Simulation summary

crystal	space group	case	theory	remark	result	experimental value
NaMgNpBr<sub>6</sub>	P-31c	-	r2SCAN+U	-	modulus of the Np atomic spin moment with SO coupling 3.65 μB; net spin moment μ<sub>S</sub> from a spin-orbit calculation 3.88 μB per formula unit	-
non-crystalline Te-Ge-Sb (29 at.% Ge and 20 at.% Sb, balance Te)	-	-	r2SCAN+rVV10	a learned potential made the glass	ρ 5.657 g/cm^3; Young's modulus 24.799 GPa; average coordination number Z 2.836; mean bond length ⟨d⟩ 2.770 Å; formation energy E<sub>f</sub> 0.048 eV atom⁻¹	-
BaYCuTe3	Cmcm	Ba on Y's site, in the growth that favours it most	r2SCAN+rVV10 with HSE06 band edges	-	defect formation energy E^f for a mid-gap Fermi level 0.87 eV	-
DyRu2Si2	I4/mmm	-	r2SCAN	-	mass density 8.49 g/cm^3; formation energy ΔE<sub>cp</sub> relative to the most competing phases -171 meV atom⁻¹; N(E<sub>F</sub>) 0.42 per eV per atom	-
B0.923Al0.077As	F-43m	random alloy	r2SCAN	-	volume per atom 14 Å³ per atom	-
melilite-type Ca<sub>2</sub>MgGe<sub>2</sub>O<sub>7</sub>	-	-	r2SCAN	-	ratio of bulk modulus to shear modulus 4.40; longitudinal wave velocity 5.51 km s⁻¹; shear sound velocity 2.30 km s⁻¹; Debye velocity 2.60 km s⁻¹; Debye temperature 324 K; minimum phonon thermal conductivity 0.98 W/mK	-
SbN2F5	Immm	(001) surface, ending in 2 F over SbN2F, from the bulk band edges	r2SCAN+rVV10	-	surface ionization energy 10.8 eV	-
Fe(110)/ZnTiO<sub>3</sub>(0001)	-	-	r2SCAN+rVV10 with HSE06 band edges	-	n-type Schottky barrier 1.41 eV	-
Cm AlGa<sub>3</sub>N<sub>4</sub>(010) [wurtzite (11-20)]/I-42d AgAlS<sub>2</sub>(103)	-	-	r2SCAN+rVV10	-	work of interfacial separation 1.42 J m-2; smallest cross-interface atomic separation 1.86 Å; interfacial dipole energy -1.26 eV	-
Ti<sub>4</sub>MoAu<sub>3</sub>	P4/mmm	-	r2SCAN	-	real dielectric function ε<sub>1</sub>(633 nm) 2.9; optical dielectric constant (imaginary part, 633 nm) 21	-
LaCuSb<sub>2</sub>	P4/nmm	-	r2SCAN+rVV10	without LO-TO splitting	highest-frequency Γ mode without LO–TO splitting 174 cm⁻¹	-
cesium hexachlorotitanate	P-3m1	-	PET-OMat-S (machine-learned potential)	-	volume per atom 32 Å³ per atom	Cs2TiCl6 (Fm-3m): volume = 29.64 Å³/atom (diffraction)
Sc<sub>3</sub>Cu<sub>2</sub>Au	P-3m1	-	r2SCAN	-	N(E<sub>F</sub>) 0.61 per eV per atom	-
ZrMoN<sub>2</sub>	P-6m2	-	PBEsol	-	volume per atom 11 Å³ per atom	-
NiIrSbO<sub>6</sub>	P4<sub>2</sub>nm	-	r2SCAN+U	-	dE_g/dP -5.1 meV/GPa; calculated band gap volume deformation potential 1.08 eV; calculated hydrostatic deformation potential of the lowest direct gap (dE/d ln V) 0.67 eV; log-log slope of magnetic moment versus volume 0.32; incompressibility K 212 GPa	-
LuRhO<sub>3</sub> perovskite	-	-	r2SCAN	-	elastic stiffness C44 39.8 GPa; elastic stiffness C55 134 GPa; elastic stiffness C66 81.2 GPa	-
SrAg<sub>2</sub>Al<sub>3</sub>	P6/mmm	-	r2SCAN	-	elastic stiffness C11 134 GPa; elastic stiffness C12 40.1 GPa; elastic stiffness C13 42.7 GPa; elastic stiffness C33 166 GPa; elastic stiffness C44 53.3 GPa	-
ordered RuSb<sub>0.5</sub>As<sub>1.5</sub>	Pm	-	r2SCAN	-	upper limit of the phonon spectrum 318 cm⁻¹; ω<sub>LO</sub>,max at Γ 318 cm⁻¹; average phonon frequency 194 cm⁻¹; θ<sub>D</sub> (from mean phonon frequency) 372 K; largest frequency gap in the phonon band structure 0 cm⁻¹; vibrational zero-point energy 36.1 meV atom⁻¹	-
P63/mcm Hf5Si3(0001) on P63/mmc Ru(0001)	-	-	r2SCAN+rVV10	-	work of interfacial separation 4.69 J m-2; smallest cross-interface atomic separation 2.37 Å; V<sub>CPD</sub> -0.884 eV	-
Ag<sub>2</sub>AlBS<sub>4</sub>(103) surface	I-4	-	r2SCAN+rVV10	-	surface energy γ 0.8 J m-2	-
InAuCu<sub>2</sub>Sn<sub>8</sub>	I4/mmm	-	SevenNet-l3i5 (machine-learned potential)	-	formation enthalpy 0.0 eV atom⁻¹	-
CaIn<sub>2</sub>TiO<sub>6</sub>	R3	-	r2SCAN+D3(BJ)-ATM	-	calculated largest spacing between adjacent energy levels near the Fermi level 3.363 eV; calculated electronic gap between occupied and empty levels 3.363 eV	-
C13H16N2O6S	P1	-	HSE06	-	calculated bandgap energy 3.5 eV	-
Y<sub>4</sub>CoCr<sub>3</sub>O<sub>12</sub>	P-1	-	r2SCAN+U	-	Y a-axis RMS displacement at 298 K 0.064 Å; root mean square displacement (RMSD) of Y along the crystallographic b axis at 298 K 0.060 Å; r.m.s. amplitude of thermal vibration of Y along the c-axis at T = 298 K 0.065 Å; Co a-axis RMS displacement at 298 K 0.052 Å; root mean square displacement (RMSD) of Co along the crystallographic b axis at 298 K 0.052 Å; r.m.s. amplitude of thermal vibration of Co along the c-axis at T = 298 K 0.050 Å	-